DFT results

DFT (r2SCAN) run on VWRuPt [Pmmm] finished: resistivity times mean free path along worst axis = 7.57 ×10⁻¹⁶ Ω m²
r2SCAN+D4 run on Er2AsBr2 [No. 164] finished: volume = 27.4 Å³/atom
DFT (r2SCAN) run on VMn4Co10Ga5 [No. 166] finished: field gradient Vzz (V) = 1.05 ×10²¹ V/m², field gradient's asymmetry (V) = 0.00, quadrupole coupling size (V) = 1.32 MHz, highest NQR line (V) = 0.282 MHz
r2SCAN+rVV10 run on R-3m Ti5Al2C3(0001) on Pmc21 ScAlN2(010) [wurtzite (10-10)] finished: shortest distance across = 2.15 Å, interface dipole = 3.01 eV
DFT (r2SCAN) run on PtZn3(100) surface [No. 59], 6.5 Å thick film (remark: doubtful) finished: work function = 4.71 eV
DFT (r2SCAN) run on diiron silicide (Fe2Si) [No. 63] finished: mean Bader charge (Fe) = 0.05 e, mean Bader charge (Si) = -0.11 e
DFT (r2SCAN) run on MgZn10Ga2 [No. 69] finished: states at the Fermi level = 0.25 per eV per atom
r2SCAN+rVV10 run on Na2LiSb [No. 194] finished: shear modulus = 19.4 GPa, Young's modulus = 46.0 GPa, Poisson ratio = 0.19, density = 2.85 g/cm³, hydrostatic bulk modulus = 24.6 GPa, universal anisotropy index = 0.29
hybrid DFT (HSE06) run on Mg4TiN4 [No. 2], native magnesium interstitial (Mg_i) (remark: further charges may be stable) finished: transition level above valence band (+2/+1) = 1.94 eV, transition level below conduction band (+2/+1) = 0.85 eV
DFT (r2SCAN) run on CuSnF6 [No. 2], -4.5% axial strain in the [010] direction finished: volume = 12.7 Å³/atom [measured: unstrained CuSnF6 (P-1): volume = 13.44 Å³/atom (diffraction)]
PBEsol+DMFT run on SnTiSSe3 [No. 6] finished: largest lasting moment of a d shell in the paramagnet = 0.049 μB, largest instantaneous moment of a d shell = 1.438 μB, mass enhancement of the quasiparticles = 1.022
r2SCAN+U shifted to the HSE06 gap run on W2O2(PO4)(P2O7) [No. 14] finished: refractive index at long wavelengths = 1.78, electronic permittivity = 3.18, refractive index at 589 nm = 1.83, birefringence at long wavelengths = 0.100, birefringence at 589 nm = 0.085, onset of direct absorption at 1 per μm = 1.18 eV
r2SCAN+SOC run on CaInNbO5 [No. 15], hole-type charge carriers finished: Seebeck coefficient at 900 K (doping 1e+18 per cm³) = 804 μV/K, Seebeck coefficient at 900 K (doping 1e+19 per cm³) = 605 μV/K, Seebeck coefficient at 900 K (doping 1e+20 per cm³) = 406 μV/K, Seebeck coefficient at 900 K (doping 1e+21 per cm³) = 206 μV/K
DFT (r2SCAN) run on MgPd3Al2 [No. 123] (remark: metallic, and in good metals electrons carry most of the heat) finished: bulk over shear modulus = 2.48, longitudinal sound speed = 5.25 km/s, transverse sound speed = 2.69 km/s, mean sound speed = 3.01 km/s, Debye temperature = 365 K, minimum lattice thermal conductivity = 0.98 W/(m K)
r2SCAN+U run on CuFeRhO4 [C2221] finished: electron density of states mass = 5.4 m_e, effective density of conduction states at 300 K = 3.2e+20 per cm³, distance to the next conduction band of its spin = 0.00 eV, distance to the conduction bottom of the other spin = 1.27 eV, hole mass = 4.2 m_e, hole density of states mass = 4.4 m_e
DFT (r2SCAN) run on Rh2PdSb [No. 123] finished: interband ε2 (0.5 eV) = 24, interband ε2 (0.75 eV) = 32, interband ε2 (1 eV) = 37, interband ε2 (1.25 eV) = 59, interband ε2 (1.5 eV) = 58, interband ε2 (2 eV) = 37